First-principles data

Formula	Symmetry	Case	observed	Theory	Remark	Result
Ba₂ZnO₃	C2/c	-	-	DFT-r2SCAN	-	rms displacement along one axis (O, 0 K) 6.5 pm; rms displacement along one axis (O, 300 K) 10.6 pm; rms displacement along one axis (Zn, 0 K) 4.1 pm; rms displacement along one axis (Zn, 300 K) 8.2 pm; rms displacement along one axis (Ba, 0 K) 3.8 pm; rms displacement along one axis (Ba, 300 K) 9.2 pm
ordered BaIn₁.₅Ga₂Al₀.₅	P4̄m2	-	-	DFT-r2SCAN	-	quadrupole coupling size (Al) 6.30 MHz; highest NQR line (Al) 1.89 MHz
Cs₂AuBr₄	P4/mmm	-	-	r2SCAN+rVV10 shifted to the HSE06 gap	-	refractive index at long wavelengths 2.02; electronic permittivity 4.08; refractive index at 589 nm 1.61; birefringence at long wavelengths 0.529; birefringence at 589 nm 0.088; onset of direct absorption at 1 per μm 1.45 eV
Rh2ZnIn	P4/mmm	-	-	DFT-r2SCAN	without LO-TO splitting	highest zone-center phonon frequency 209 cm-1
ScMo₂O₆	P2₁/c	-	-	DFT-r2SCAN	-	free path beyond which half of the heat is carried at 300 K by the Boltzmann equation in r2SCAN 38.3 nm; share of the heat-carrying phonons' scattering that is by four-phonon collisions at 300 K by the Boltzmann equation in r2SCAN 3.6 %
211 MAX phase Ta₂AlC	-	-	a = 3.075, c = 13.83 Å, density = 11.46 g/cm³	DFT-r2SCAN	-	lattice constant a 3.075 Å; lattice constant c 13.93 Å; density 11.67 g/cm³; mean distance to the nearest neighbour 2.344 Å; shortest distance from C to its first shell of neighbours 2.177 Å; longest distance from C to its first shell of neighbours 2.177 Å
Cd₂PuO₅	Cmcm	-	-	r2SCAN+U	-	electrons per atom (filled shells, Cd 4d) 9.9; band centre from the valence band top (filled shells, Cd 4d) -6.88 eV; electrons per atom (filled shells, Pu 6d) 1.6; band centre from the valence band top (filled shells, Pu 6d) -3.64 eV; electrons per atom (filled shells, Pu 5f) 4.7; band centre from the valence band top (filled shells, Pu 5f) -2.01 eV
wurtzite CdSe	P63mc	-	-	DFT-r2SCAN	-	rms displacement along one axis (Se, 0 K) 4.6 pm; rms displacement along one axis (Se, 300 K) 13.4 pm; rms displacement along one axis (Cd, 0 K) 4.8 pm; rms displacement along one axis (Cd, 300 K) 15.2 pm
Mg₈In₃	C2/m	-	-	DFT-r2SCAN	-	colour CIELAB (L*) 94; colour CIELAB (a*) 0.00; colour CIELAB (b*) -1; colour CIELAB (C*) 1
Zr₃PdPt₂In₂Ga	Amm2	-	-	DFT-r2SCAN	-	shear modulus 66.9 GPa; Young's modulus 175 GPa; Poisson ratio 0.30; density 10.5 g/cm³; hydrostatic bulk modulus 148 GPa; universal anisotropy index 0.43
NaAg₂ThCl₈	P2/m	-	-	r2SCAN+rVV10	-	distance to the next valence band of its spin 0.17 eV
C₂₀H₈Br₂O₂	P2₁/c	-	-	r2SCAN+rVV10 shifted to the HSE06 gap	-	calculated onset above band gap 0.02 eV; onset of direct absorption at 10 per μm 3.33 eV; direct absorption at 589 nm 1.4 per μm; efficiency of an ideal solar cell 0.5 μm thick by direct absorption 18.3 %
SrSiTeO₆	P312	-	-	DFT-HSE06	-	calculated band gap 5.42 eV
Sc3AuGa2	P4/mmm	-	-	PET-OMat-S (machine-learned potential)	-	lowest optical phonon at the zone centre (negative if imaginary) 67.87 cm⁻¹
Sr₂ScTaO₆	I4/m	-	-	HSE06+BSE	-	binding energy of the lowest direct exciton 0.576 eV; refractive index at 589 nm with excitons 2.193
CaTi₂O₄	Cmcm	-	-	WC	-	density of states within about 0.4 eV of the Fermi level 0.434 states/eV per atom
(110) Mg₂Sc₃Ni₂ surface	Cmmm	10.8 Å slab	-	DFT-HSE06	-	net magnetic moment 0.12 μB/atom
Ti₄Mn₃Rh	Pmmm	-	-	DFT-r2SCAN	-	plasma frequency 4.25 eV; rms Fermi velocity 3.98 ×10⁵ m/s; resistivity times mean free path 12.4 ×10⁻¹⁶ Ω m²; lowest plasma frequency 3.85 eV; highest plasma frequency 4.64 eV; resistivity times mean free path along best axis 9.85 ×10⁻¹⁶ Ω m²
Ta₂NbB₄	Immm	-	-	DFT-r2SCAN	-	volume 10.4 Å³/atom
anti-K2NiF4-type Ca₄Sb₂O	-	neutral vacant Ca site (VCa), 4c site (0, 0.5, 0), under Ca-rich conditions	-	r2SCAN+rVV10	-	formation energy 3.71 eV
La4YMg2	R-3m	-	-	DFT-r2SCAN	-	formation energy -0.02 eV/atom
Sn₂In₂STe₄	P3̄m1	-	-	DFT-HSE06	-	calculated band gap 0.00 eV
WMo3Se4S4	P3m1	at 600 K	-	r2SCAN+rVV10	-	median speed (heat carriers along the worst direction) 1.4 km/s; median lifetime (heat carriers along the worst direction) 60 ps
ordered Si₀.₅Ge₀.₂₅Sn₀.₂₅	P1	-	-	HSEsol	-	calculated widest gap near the Fermi level 0.294 eV; calculated gap between filled and empty levels 0.294 eV
LaFeIrSi₂	C2	-	-	optB88-vdW	-	density of states within about 0.4 eV of the Fermi level 0.535 states/eV per atom
YBr₂F	P6₃/mmc	-	-	r2SCAN+rVV10	-	layer strain when freed 0.0 %; layer spacing in the crystal 7.00 Å; shortest contact between layers 3.89 Å
CaScMg6	P-6m2	-	-	DFT-r2SCAN	-	states at the Fermi level 0.71 per eV per atom
La₄Lu	R3̄m	at a pressure of 2 GPa	-	DFT-PBEsol	-	lowest optical phonon at the zone centre (negative if imaginary) 11.49 cm⁻¹
WTeO₆	R3̄	-	-	DFT-r2SCAN	-	strongest infrared line 707 cm-1; strongest infrared line's intensity 5068 km/mol; total infrared intensity 14651 km/mol; highest polar longitudinal frequency 922 cm-1
LiFe₆Ge₄	R3̄m	-	-	DFT-r2SCAN	-	shear modulus 68 GPa; Young's modulus 172 GPa
InNp₂F₈	C2/m	-	-	r2SCAN+U	-	electrons per atom (filled shells, In 5s) 1.9; band centre from the valence band top (filled shells, In 5s) -2.26 eV; electrons per atom (filled shells, In 5p) 0.3; band centre from the valence band top (filled shells, In 5p) -5.74 eV; electrons per atom (filled shells, Np 6d) 1.0; band centre from the valence band top (filled shells, Np 6d) -6.39 eV
Ba₃SrRu₂O₉	P3̄m1	temperature: 300 K	-	DFT-r2SCAN	-	lattice thermal conductivity within one 100 nm grain (a) 2.0 W/(m K); lattice thermal conductivity within one 100 nm grain (b) 2.0 W/(m K); lattice thermal conductivity within one 100 nm grain (c) 1.5 W/(m K)